Cs$_{7}$CaHg$_{4}$Ge$_{4}$Te$_{16}$ (P1) was studied in HSEsol, where its net moment equals 0.0 μB/atom. Within r²SCAN, elemental bismuth (Bi) (P2$_{1}$/m) is found to have a net moment of 0.0 μB/atom. Within PBEsol, Fe$_{2}$Ni (Cmmm) is found to have a net moment of 1.8 μB/atom. Within rMS-RPBEl, Yb$_{2}$Eu$_{2}$Bi$_{2}$O (I4/mmm) (remark: 4f moments left out) is found to have a net moment of 2.0 μB/atom. Within r2SCAN+rVV10, CuCd$_{2}$As$_{2}$O$_{8}$ (P$\bar{1}$) is found to have a net moment of 0.1 μB/atom. Within r²SCAN, Y4Sn2Sb (I-42d) is found to have a net moment of 0.1 μB/atom. Within r2SCAN+U, V$_{5}$O$_{6}$(BO$_{3}$) (Cmc2$_{1}$) is found to have a net moment of 0.0 μB/atom. Within r²SCAN, MoO3 (P212121) is found to have a net moment of 0.0 μB/atom. La2Yb2Te5 (Pnma) was studied in r2SCAN+rVV10 (remark: the magnetic order is undecided), where its net moment equals 0.0 μB/atom. Experimentally, FeCo2Ge (Fm-3m) has a saturation moment per atom of 1.385 μB (full-Heusler). Within r2SCAN+rVV10, Heusler FeCo$_{2}$Ge is found to have a net moment of 1.5 μB/atom. niobium tetratelluride (NbTe$_{4}$) (P4/mcc) was studied in r²SCAN, where its net moment equals 0.0 μB/atom. Within r²SCAN, baryte (barium sulphate) is found to have a net moment of 0.0 μB/atom.